Simulation summary

formula & symmetry & case & theory & remark & result & measured \\
\hline
Ag16Ca6N (110) & Im-3m, No. 229 & top layer half a plane of Ca, then Ag and, on the other side, top layer half a plane of Ca, then Ca2Ag4N & DFT-r2SCAN & - & surface energy γ̄ (mean of top and bottom surfaces) 0.90 J/m2; average isotropic surface stress (positive = tensile) 0.7 N/m & - \\
Ti2CuGa3 & Cm & - & DFT-r2SCAN & - & zz component of the Cu electric-field-gradient tensor in its principal axis system 0.39 ×10²¹ V/m²; asymmetry parameter η of the Cu EFG tensor 0.47; magnitude of the Cu quadrupole coupling constant 2.08 MHz; highest nuclear quadrupole resonance frequency of copper 1.08 MHz & - \\
ZnAg2GeSe4 & I-4, No. 82 & Li substituting for Zn, under the most favorable growth conditions for the defect & r2SCAN with HSE06 band edges & - & E_form at the VBM (q = 0) 0.75 eV; E_form at the VBM (q = -1) 0.80 eV & - \\
Sc3Se4 (201) & Cmmm, No. 65 & - & DFT-r2SCAN & - & work function φ 3.82 eV & - \\
Ni2Ca2GeSi & P4mm, No. 99 & - & DFT-r2SCAN & - & imaginary part of the interband dielectric function at 3 eV 6.8; imaginary part of the interband dielectric function at 5 eV 6.3 & - \\
In2Rh3Ti & P4/mmm, No. 123 & - & DFT-r2SCAN & - & elastic stiffness constant C11 273 GPa; elastic stiffness constant C12 114 GPa; elastic stiffness constant C13 156 GPa; elastic stiffness constant C33 211 GPa; elastic stiffness constant C44 81.4 GPa; elastic stiffness constant C66 75.1 GPa & - \\
Pd7Ge2Sb & I4/mmm & - & DFT-r2SCAN & - & minimum Pd–Ge interatomic distance 2.48 Å; minimum Pd–Sb interatomic distance 2.85 Å & - \\
CaFeV(P2O7)2 & P1 & - & r2SCAN+U and HSE06 & - & maximum thickness-shear-mode (TSM) coupling coefficient k² 7.7 %; maximum e_31,f 0.67 C/m²; highest figure of merit for piezoelectric energy harvesting 5.7 GPa & - \\
R-3m PtCoO2(0001) on Fddd Sc2S3(001) & - & - & r2SCAN+rVV10 & - & shortest nearest-neighbor distance across the interface 2.24 Å; interfacial dipole shift 0.77 eV & - \\
In3AlP3Sb & Pm, No. 6 & -1.2% uniaxial strain parallel to [100] & PET-MAD-S 1.6 (machine-learned potential) & - & wavenumber of the lowest-lying optical phonon at the Brillouin zone centre (negative if imaginary) 50.22 1/cm & - \\
rhombohedral Bi2Te3(0001)/zinc-blende BeTe(110) interface & - & - & r2SCAN+rVV10 & - & work per unit area to separate the interface into two free surfaces 0.22 J/m2; shortest nearest-neighbor distance across the interface 3.78 Å; interfacial dipole shift 0.09 eV & - \\
Ba4Nd4Cu4MnTi3O22 & P4mm & - & r2SCAN+U & 4f moments left out; the magnetic order is undecided & magnetization M 0.08 μB per atom & - \\
IrLaBa & R-3m, No. 166 & - & r2SCAN+rVV10 & - & wavelength at the reflectance minimum 630 nm; reflectance at the dip 34 % & - \\
MnCa2I6 & P-31m, No. 162 & at 2 GPa & rev-vdW-DF2+SOC & - & magnetization M 0.56 μB per atom & - \\
calcium zirconate & R-3, No. 148 & - & DFT (LDA) & - & V/N 13.1 Å³ per atom & CaZrO3 (Pm-3m): volume = 12.99 Å³/atom (diffraction) \\
Ba3Ge6O9N4 & P3, No. 143 & - & DFT-r2SCAN & - & valence-band separation E_v1 − E_v2 0.02 eV & - \\